Within HSE06+D3, monoclinic O5SeU (P21/m) is found to have a theoretical smallest direct gap of 4.27 eV, a calculated density of 6.36 g/cc and a ΔE vs. competing phases of -54 meV per atom.
Within HSE, Ga2GeO5 (C2/c) is found to have a theoretical smallest direct gap of 4.52 eV.
rhombohedral Pt3Rb2Se4 (R-3m) was studied in HSE, where its theoretical smallest direct gap equals 2.34 eV.
Within GGA-PBE, tetragonal CsI5Pb2 (I4/mcm) is found to have a theoretical smallest direct gap of 1.94 eV.
Within HSE, BaLaAgBr6 (P-6) is found to have a theoretical smallest direct gap of 4.42 eV.
Within HSE, cubic F3TlZn (Pm-3m) is found to have a theoretical smallest direct gap of 5.22 eV and a theoretical band-gap energy (incl. SOC) of 4.90 eV.
monoclinic Li3MoNaO5 (Cc) was studied in HSE, where its theoretical smallest direct gap equals 4.49 eV.
Within HSE, rhombohedral Ac3ScTe6 (R-3c) is found to have a theoretical smallest direct gap of 1.51 eV.
Within HSE, tetragonal AuCsSe2 (P4/mbm) is found to have a theoretical smallest direct gap of 2.10 eV and a theoretical band-gap energy (incl. SOC) of 1.71 eV.
Within HSE, FeI2 (P-3m1) is found to have a theoretical smallest direct gap of 2.33 eV.
Within r²SCAN+U, tetragonal CrErO4 (I41/a) (remark: 4f levels left out) is found to have a theoretical smallest direct gap of 0.89 eV.
trigonal CuS2Sc (P3m1) was studied in HSE, where its theoretical smallest direct gap equals 2.67 eV. In the lab, CuS2Sc (P3m1) shows a smallest direct gap of 2.3 eV (optical absorption).